| formula | space group | case | functional | volume [Å³/atom] | expt. |
|---|---|---|---|---|---|
| Zr2Pt2InBi | I-42d, no. 122 | - | r2SCAN meta-GGA | 22.3 | - |
| Ni5Rh3 | I-4m2, no. 119 | - | r2SCAN meta-GGA | 12.0 | - |
| W2B | Fddd | - | r2SCAN meta-GGA | 12.3 | W2B (I4/mcm): volume = 12.26 Å³/atom (diffraction) |
| LaTiVO6 | P-1, no. 2 | no spin | r2SCAN meta-GGA | 14.1 | - |
| Co12Ni10PtB6 | Fm-3m, no. 225 | - | r2SCAN meta-GGA | 9.8 | - |
| BaPd5Sn3 | Cmcm, no. 63 | - | r2SCAN meta-GGA | 21.7 | - |
| CaRh2GeP | I4mm, no. 107 | - | BEEF-vdW | 17.3 | - |
| SrGe2 | P-3m1 | - | r2SCAN meta-GGA | 25.4 | volume = 25.11 Å³/atom (diffraction) |
| NH4Li(H2PO4)2 | P21/c, no. 14 | - | r2SCAN+rVV10 | 8.8 | - |
| Ni3AgCuGa3 | Pmm2 | - | DFT (PBEsol) | 12.8 | - |
| CoIn7Ga8Al16O48 | C2, no. 5 | - | r2SCANh | 11.4 | - |
| α-MnAs | P63/mmc | - | revTPSS | 15.4 | MnAs (Pnma): volume = 16.73 Å³/atom (diffraction) |
| Zr2Ge | Pnma | - | r2SCAN meta-GGA | 20.4 | - |
| Fe2CoPtN | P4/mmm, no. 123 | - | r2SCAN meta-GGA | 11.3 | - |
| BeAg2TiS4 | I-42m, no. 121 | -1% uniaxial strain along [100] | r2SCAN meta-GGA | 20.2 | - |
| HfIrBeGa | F-43m, no. 216 | - | HSE06 hybrid DFT | 14.6 | - |
| La8IrPt5 | I-4 | - | r2SCAN meta-GGA | 27.2 | - |
| defect chalcopyrite CdAl2S4 | I-4 | - | r2SCAN meta-GGA | 22.7 | volume = 22.82 Å³/atom (diffraction) |
| Ag2SiSe3 | Cmc21, no. 36 | - | r2SCAN meta-GGA | 24.7 | - |
| LaRu2GeP | I4mm, no. 107 | +2% biaxial strain in the (001) plane | HSE06 hybrid DFT | 18.0 | - |
| Zr4Ir4Si3Ge | Pm, no. 6 | - | r2SCAN+rVV10 | 16.1 | - |
| Fe2IrPd | Pmmm, no. 47 | - | r2SCAN meta-GGA | 13.6 | - |
| InGeTe3 | P-31m, no. 162 | - | vdW-DF3-opt1 | 31.3 | - |
| CaCu2O4 | I41/a, no. 88 | - | r2SCANh | 10.8 | - |